B2 CuZn: theory against experiment

Band gap: calculated: GGA-PBEsol 0.00 eV; vdW-DF-cx 0.00 eV; HSE 0.00 eV; r²SCAN 0.00 eV; rev-vdW-DF2 0.00 eV; optB86b-vdW 0.00 eV; vdW-DF 0.00 eV; rSCAN 0.00 eV; r²SCAN+D3(BJ) 0.00 eV; GGA-PBE 0.00 eV; LDA 0.00 eV; revPBE+D3(BJ) 0.00 eV; LDA (VWN) 0.00 eV; r²SCAN+rVV10 0.00 eV | lab: 0 eV (metallic, no gap)
Melting point: calculated: GGA-PBEsol 843.4 K | lab: 1175 K; 1148 K
C12: calculated: WC 131.8 GPa; vdW-DF2 77.4 GPa; PET-OMAD-S (machine-learned potential) 120.9 GPa; r²SCAN+D4 136 GPa; revTPSS 140 GPa; GGA-PBEsol 133.3 GPa; PET-MAD-S 1.6 (machine-learned potential) 113.4 GPa; r²SCAN 129 GPa; rVV10 110 GPa; GGA-PBE 110.1 GPa; r²SCANh 126 GPa; PET-OMat-S (machine-learned potential) 110.7 GPa; LDA 148.2 GPa; MACE-MPA-0 (machine-learned potential) 107.4 GPa | lab: 109.7 GPa (single crystal); 109.1 GPa (beta-brass, single crystal, 298 K, ultrasonic pulsing)
Heat capacity at 300 K: calculated: r²SCAN, quasi-harmonic to first order, at constant pressure, with the electrons' part, if any 49.8 J/(K mol CuZn); GGA-PBE 50.52 J/(K mol CuZn); GGA-PBEsol 49.6 J/(K mol CuZn); first-order quasi-harmonic phonons in HSE06 (with r²SCAN's k-mesh correction) 50.2 J/(K mol CuZn) | lab: 49.2 J/(mol K) (heat capacity, 298 K)
Shear modulus: calculated: AM05 38.8 GPa; revTPSS 41.9 GPa; optB86b-vdW 32.9 GPa; vdW-DF2 17.2 GPa; r²SCAN 40.1 GPa; LDA 39.1 GPa; PET-OMat-S (machine-learned potential) 33.03 GPa; GGA-PBE 32.96 GPa; BEEF-vdW 33.3 GPa; PET-MAD-S 1.6 (machine-learned potential) 35.26 GPa; r²SCAN+rVV10 42.1 GPa; PET-OMAD-S (machine-learned potential) 31.09 GPa; PBE+D3 38.9 GPa; GGA-PBEsol 38.07 GPa | lab: 36.9 GPa (298 K, Hill average of single-crystal elastic constants, ultrasonic)
Debye temperature: calculated: r²SCAN 282 K; revTPSS 281 K; LAK 305 K; vdW-DF3-opt2 244 K; rVV10 247 K; optB86b-vdW 248 K; BEEF-vdW 262 K; LDA 265 K; GGA-PBEsol 263 K; HSEsol 322 K; RPBE 240 K; r²SCANh 321 K; r²SCAN+D3 293 K; GGA-PBE 247 K | lab: 299 K; 249 K (β' (CsCl type), Debye model fit to recoilless fraction, Mössbauer recoilless fraction); 291 K (calorimetric, specific heat below 4.2 K)
Volume: calculated: r²SCAN0 12.6 Å³/atom; MACE-MPA-0 (machine-learned potential) 13.01 Å³/atom; GGA-PBE 13.06 Å³/atom; LAK 13.2 Å³/atom; PET-OMat-S (machine-learned potential) 12.96 Å³/atom; GGA-PBEsol 12.32 Å³/atom; HSE06+D3 12.15 Å³/atom; LDA 11.84 Å³/atom; SCAN 12.22 Å³/atom; WC 12.29 Å³/atom; PET-MAD-S 1.6 (machine-learned potential) 12.42 Å³/atom; rSCAN 12.47 Å³/atom; revPBE+D3 12.01 Å³/atom; HSE 13 Å³/atom | lab: 12.77 Å³/atom (diffraction)
Poisson's ratio: calculated: PET-MAD-S 1.6 (machine-learned potential) 0.363; SCAN 0.371; PET-OMat-S (machine-learned potential) 0.369; r²SCAN 0.365; PET-OMAD-S (machine-learned potential) 0.383; vdW-DF3-opt2 0.381; GGA-PBE 0.368; GGA-PBEsol 0.374; LDA 0.382; r²SCAN+rVV10 0.365; r²SCANh 0.355; SevenNet-0 (machine-learned potential) 0.443; rVV10 0.373; vdW-DF-cx 0.378 | lab: 0.356 (298 K, adiabatic, Hill average of single-crystal elastic constants, ultrasonic)
C44: calculated: SCAN 101 GPa; PBE+D3 102 GPa; GGA-PBEsol 98.64 GPa; PET-MAD-S 1.6 (machine-learned potential) 94.63 GPa; vdW-DF-cx 92.5 GPa; AM05 99.4 GPa; r²SCAN 98 GPa; GGA-PBE 83.31 GPa; r²SCAN+rVV10 103 GPa; revPBE 81.4 GPa; HSE06+D3 114 GPa; LDA 105 GPa; BLYP 59.3 GPa; MACE-MPA-0 (machine-learned potential) 83.71 GPa | lab: 82.4 GPa (single crystal)
Lattice constant a: calculated: revPBE 2.991 Å; PBE0 2.959 Å; rVV10 2.978 Å; SCAN 2.902 Å; r²SCAN 2.923 Å; LDA 2.87 Å; GGA-PBEsol 2.91 Å; BLYP 3.029 Å; revTPSS 2.901 Å; OFR2 2.903 Å; HSE 2.962 Å; GGA-PBE 2.967 Å; HSE06+D3 2.896 Å; r²SCAN0 2.931 Å | lab: 2.94 Å (β-brass, CsCl type, 298 K); 2.948 Å (β, CsCl type); 2.96 Å (β', cP2); 2.945 Å (CsCl type)